Calculations on GeSi$_{2}$ (space group I4$_{1}$/amd) with PBEsol yield a wavenumber of the lowest-lying optical phonon at the Brillouin zone centre (negative if imaginary) of 97.53 1/cm, a directionally averaged lattice thermal conductivity κ$_{L}$ at 300 K of 57.80 W m⁻¹ K⁻¹, a κ$_{ph}$(300 K) perpendicular to the c axis of 64.71 W m⁻¹ K⁻¹ and an average κ$_{L}$ at 300 K (isotopically pure) of 65.93 W m⁻¹ K⁻¹.

Calculations on NaGaAs (space group C2/m) (at 6 GPa) with LDA yield a volume per atom of 20 Å³ per atom.

Calculations on LaY$_{5}$Sb$_{6}$ (space group C2/m) with r²SCAN+rVV10 yield a near-Fermi-level density of states (DOS, window half-width ≈ 0.4 eV) of 0.124 states/eV per atom.

With r2SCAN, we obtain for NdEr$_{3}$S$_{6}$ (space group P2$_{1}$/m) a constant-volume specific heat capacity at 298 K of 0.275 J/(g K).

With r²SCAN+rVV10, we obtain for CsAgNpS$_{3}$ (space group Cmcm) a volume per atom of 27 Å³ per atom. In experiments on it, the volume is 26.86 Å³/atom (100 K, diffraction).

Calculations on Cu2GaAlOSe3 (space group P1) (on the lattice of Cu2InAlOSe3) with GW (G0W0@HSE06) yield a calculated band gap of 1.7 eV.

With r2SCAN, we obtain for LiSr$_{2}$NH$_{2}$ (space group Pnma) (at 300 K) a median group velocity of heat-carrying phonons along the direction of highest thermal conductivity of 2.2 km s⁻¹ and a median lifetime of heat-carrying phonons along the direction of highest thermal conductivity of 9.3 ps.

With r²SCAN+U, we obtain for monoclinic bismuth chromite a first-order pressure coefficient of the electronic gap of -38.7 meV/GPa, a calculated band gap volume deformation potential of 5.36 eV, a calculated derivative of the smallest direct gap with respect to ln V of 4.52 eV, a logarithmic derivative of the magnetic moment with respect to volume of 0.20 and a K of 139 GPa.

Calculations on amorphous Ge20Te51Se29 with r²SCAN with HSE06's shift (remark: a learned potential made the glass; this method failed a lab check: Tauc gap, between like materials) yield a calculated E$_{Tauc}$ of 0.837 eV.

Calculations on manganese(IV) fluoride (space group C2/c) with r²SCAN+U+rVV10 yield an effective mass of electrons of 2.30 m₀.

Calculations on PbBiO(PO$_{4}$) (space group P$\bar{1}$) with HSE06 yield a calculated E$_{g}$^dir of 4.81 eV, a calculated band gap including spin-orbit coupling of 4.36 eV and a calculated lowest direct energy gap with spin–orbit effects of 4.45 eV.

With r²SCAN+rVV10 with HSE06 band edges, we obtain for the P$_{\mathrm{S}}$ defect in platinum disulphide (space group R$\bar{3}$m) a structural relaxation energy after a defect of charge -1 captures a hole of 0.12 eV and an average vibrational quantum for hole capture by a center of charge -1 of 30 meV.

Calculations on HfO2 (space group Pbca) with r2SCAN yield an electron effective mass for density of states calculations of 1.6 m₀, an effective conduction band density of states (300 K) of 4.9e+19 cm^-3, an energy distance from the lowest conduction band to the next of 0.47 eV, an effective hole mass of 2.9 m₀, a density-of-states mass m$_{d}$* for holes of 4.7 m₀ and a N$_{V}$ (300 K) of 2.6e+20 cm^-3.

Calculations on LiTlFe2Br8 (space group C2/m) with r²SCAN+U+rVV10 yield a d$_{NN}$(Fe–Br) of 2.34 Å, a d$_{NN}$(Li–Br) of 2.65 Å and a d$_{NN}$(Tl–Br) of 3.31 Å.

With r2SCAN, we obtain for BaBi$_{7}$Ti$_{6}$O$_{24}$ (space group P1) a volume per atom of 13 Å³ per atom.

Calculations on the V$_{\mathrm{Ba}}$ defect in BaAu$_{2}$O$_{4}$ (space group I4$_{1}$/a) (in equilibrium with the phases into which the crystal would decompose) with r²SCAN with HSE06 band edges yield an E$_{form}$ (E$_{F}$ at midgap) of 3.84 eV.

With r2SCAN, we obtain for TlYIn2O6 (space group R3) a volume per atom of 14 Å³ per atom.

With r²SCAN+U, we obtain for MnAlZrO$_{5}$ (space group P2$_{1}$/c) a highest magnetic moment on any atom of 3.23 μ_B, a μ$_{0M}$ of 0.00 T and an energy by which FM order is favored over the best competing order of -23 meV per magnetic atom.

With r2SCAN, we obtain for the (10$\bar{1}$2) face of Ca$_{6}$MnN$_{5}$ (space group P6$_{3}$/mcm) (terminated by Ca over N, from the bulk band edges) a surface electron affinity of 1.1 eV.

With r2SCAN, we obtain for LaCu2InGe (space group P4/nmm) an In 5s orbital occupancy per atom of 1.1, a band center ε_5s − E$_{F}$ of occupied In states of -5.69 eV, an In 5p orbital occupancy per atom of 2.3, a band center ε_5p − E$_{F}$ of occupied In states of -2.76 eV, a Ge 4s orbital occupancy per atom of 1.4 and a band center ε_4s − E$_{F}$ of occupied Ge states of -8.73 eV.

With r2SCAN, we obtain for CsNaTiF$_{6}$ (space group Pbcm) a magnitude of the Na quadrupole coupling constant of 0.498 MHz, a frequency of the uppermost Na NQR line of 0.255 MHz, a principal EFG component V$_{zz}$ at the Ti site of 1.28 ×10²¹ V/m², a Ti quadrupolar asymmetry parameter η$_{Q}$ of 0.99, a magnitude of the Ti quadrupole coupling constant of 7.65 MHz and a frequency of the uppermost Ti NQR line of 1.47 MHz.

Calculations on Sc3AgO (space group Pm-3m) with r2SCAN yield a volume per atom of 17 Å³ per atom.

Calculations on Ca$_{2}$Au$_{2}$Sb (space group Immm) with r²SCAN+rVV10 yield an elastic modulus c$_{44}$ of 1.6 GPa, an elastic modulus c$_{55}$ of 31.9 GPa and an elastic modulus c$_{66}$ of 26.0 GPa.

Calculations on FeMo2Te4 (space group P1) with r²SCAN+rVV10 yield a Fe 3d projected DOS at the Fermi level (states/eV per Fe atom) of 0.19, a Mo 4d projected DOS at the Fermi level (states/eV per Mo atom) of 0.15, a Te 5s projected DOS at the Fermi level (states/eV per Te atom) of 0.004 and a Te 5p projected DOS at the Fermi level (states/eV per Te atom) of 0.13.